DFT results

At the r2SCAN+U level, Ag3NiF6 [P-1] shows a formation energy of -1.56 eV per atom.
At the PBE level, Cr3Si-type Ti3Pt shows a formation energy of -0.63 eV per atom.
According to r2SCAN, RbKGe2I6 [R3] has a formation energy of -0.86 eV per atom.
At the PET-MAD-S 1.6 (machine-learned potential) level, MgGeAs2 [P3m1] shows a formation energy of -0.24 eV per atom.
According to r2SCAN, LaSCl (lanthanum sulfochloride) [Pnma] has a formation energy of -2.62 eV per atom.
At the PBEsol level, D023 hafnium trialuminide [I4/mmm] shows a formation energy of -0.41 eV per atom. As measured, it has a formation enthalpy of -148 kJ/mol (at 300 K, by direct drop calorimetry).
At the PBE level, Li2RhAs [F-43m] shows a formation energy of -0.55 eV per atom.
At the r2SCAN+rVV10 level, benitoite-type BaTiSi3O9 shows a formation energy of -3.24 eV per atom.
At the r2SCAN level, SrSbI [P4/nmm] shows a formation energy of -1.40 eV per atom.
At the PBE level, Hf2ZrS6 [P-31m] shows a formation energy of -1.57 eV per atom.
At the MS2 level, ScGaAl2N4 [P4mm] shows a formation energy of -1.12 eV per atom.
At the r2SCAN+rVV10 level, RbLiCu2Br4 [I222] shows a formation energy of -1.07 eV per atom.
According to LDA, Lu4MnNi3Si4 [P21/m] has a formation energy of -0.82 eV per atom.
At the PBEsol level, Co2NiBe5 [P4/mmm] shows a formation energy of -0.33 eV per atom.
According to r2SCAN, MnRhP [P-62m] has a formation energy of -0.74 eV per atom.
According to PBE, SrMnF4 [Cmc21] has a formation energy of -3.09 eV per atom.
At the r2SCAN+rVV10 level, Ag2CdI4 (silver tetraiodocadmate) [I-4] shows a formation energy of -0.44 eV per atom.
At the r2SCAN level, KCdAs [P4/nmm] shows a formation energy of -0.56 eV per atom.
According to r2SCAN, KNi2S3 [R-3m] has a formation energy of -0.71 eV per atom.
At the r2SCAN+rVV10 level, CuBe3 [Fm-3m] shows a formation energy of -0.06 eV per atom.
At the r2SCAN+rVV10 level, TaO2I [Cm] shows a formation energy of -2.33 eV per atom.
At the r2SCAN level, Ba2WO5 [Pnma] shows a formation energy of -2.95 eV per atom.
At the PET-OMAD-S (machine-learned potential) level, AgBiS2 (silver bismuth sulphide) [R-3m] shows a formation energy of -0.27 eV per atom. As measured, AgBiS2 (phase not stated) has a formation enthalpy of -118.6 kJ/mol (298 K, EMF).
At the r2SCAN level, beta-strontium dibromide shows a formation energy of -2.41 eV per atom. When SrBr2 (P4/n) is measured, the formation enthalpy is -715.9 kJ/mol (298 K).